DFT results

With r²SCAN, we obtain for Sr₂Ca₈Mg (space group C2/m, #12) a volume of 43 Å³ per atom.

Calculations on PbYAgF₆ (space group P-31c, #163) with r²SCAN yield a volume of 18 Å³ per atom.

Calculations on Hf4Ru3Zn (space group P4/mmm) (at 2 GPa) with r²SCAN+SOC yield a volume of 17 Å³ per atom.

With HSE06, we obtain for Co₄HfNbSi₄ (space group Cmmm, #65) a volume of 13 Å³ per atom.

With r²SCAN, we obtain for Mn₄NiIrAl₂ (space group P-4m2, #115) a volume of 13 Å³ per atom.

With HSE06+D3, we obtain for Li₂GeI₂Br₂ (space group R-3m, #166) a volume of 28 Å³ per atom.

With PBEsol, we obtain for MgAl₂Te₄ (space group P4/nbm, #125) a volume of 29 Å³ per atom.

Calculations on Na₂CaCeF₈ (space group I-4m2, #119) with r²SCAN yield a volume of 13 Å³ per atom.

With r²SCAN+U, we obtain for Li3CrF6 (space group C2/c) a volume of 10 Å³ per atom.

With rev-vdW-DF2, we obtain for CrCu₂ScN (space group P4/mmm, #123) a volume of 13 Å³ per atom.

With r²SCAN+rVV10, we obtain for SrBiSe2F (space group P4/nmm) a volume of 25 Å³ per atom.

With HSE06+D3(BJ), we obtain for PtI₂Br₂ (space group P2/m, #10) a volume of 28 Å³ per atom.

Calculations on Ga₂SeTe₂ (space group Cm, #8) with BEEF-vdW yield a volume of 32 Å³ per atom.

Calculations on HfNb3V7Mo (space group R3m) with r²SCAN yield a volume of 16 Å³ per atom.

Calculations on LuSAt (space group Pmmn, #59) with r²SCAN+rVV10 yield a volume of 34 Å³ per atom.

With r²SCAN, we obtain for Sm4EuNi3C (space group Cmcm) a volume of 22 Å³ per atom.

With WC, we obtain for Sr₂P (space group Pnnm, #58) a volume of 37 Å³ per atom.

With r²SCAN, we obtain for MgZr₂Pd₃ (space group P-3m1, #164) a volume of 18 Å³ per atom.

Calculations on AgTi₂Te₄ (space group P2/m, #10) with r²SCAN+rVV10 yield a volume of 26 Å³ per atom.

Calculations on BaSrCaMoO₆ (space group F-43m, #216) with PBEsol yield a volume of 14 Å³ per atom.

Calculations on Mg4Pt3Zn (space group I4/mmm) with r²SCAN yield a volume of 16 Å³ per atom.

Calculations on InAl₃P₂SbAs (space group Amm2, #38) (external pressure of 4.5 GPa) with PBEsol yield a volume of 23 Å³ per atom.

Calculations on Bi₃Sb₅O₄S₈ (space group Imm2, #44) with rev-vdW-DF2 yield a volume of 21 Å³ per atom.

Calculations on Mg3Cd(CO3)4 (space group R32) with r²SCAN yield a volume of 10 Å³ per atom.

With AM05, we obtain for CsCl-type CoSi (space group Pm-3m) a volume of 10 Å³ per atom.

With HISS, we obtain for Sn₂Ge₂Te₇Se (space group P1, #1) (remark: doubtful: it relaxed to a cell whose proportions differ from the given one's by over 8%) a volume of 36 Å³ per atom.

With rev-vdW-DF2, we obtain for SrIrPb₂ (space group Cmcm, #63) a volume of 26 Å³ per atom.

Calculations on Hf₂Ni₂GaBi (space group P-4m2, #115) with PBEsol yield a volume of 18 Å³ per atom.

With PBEsol, we obtain for VGe (space group P213) a volume of 14 Å³ per atom.

Calculations on HfTi₂Ni₃PdAs₄ (space group Pm, #6) with r²SCAN yield a volume of 15 Å³ per atom.

With PBEsol, we obtain for chalcopyrite ZnSnP₂ (space group I-42d, #122) (external pressure of 3 GPa) a volume of 21 Å³ per atom.

Calculations on delafossite CuAlO2 (space group R-3m) (+1% biaxial strain in the (10-10) plane) with r²SCAN yield a volume of 10 Å³ per atom. In the lab, unstrained CuAlO2 (R-3m) shows a volume of 10.04 Å³/atom (diffraction).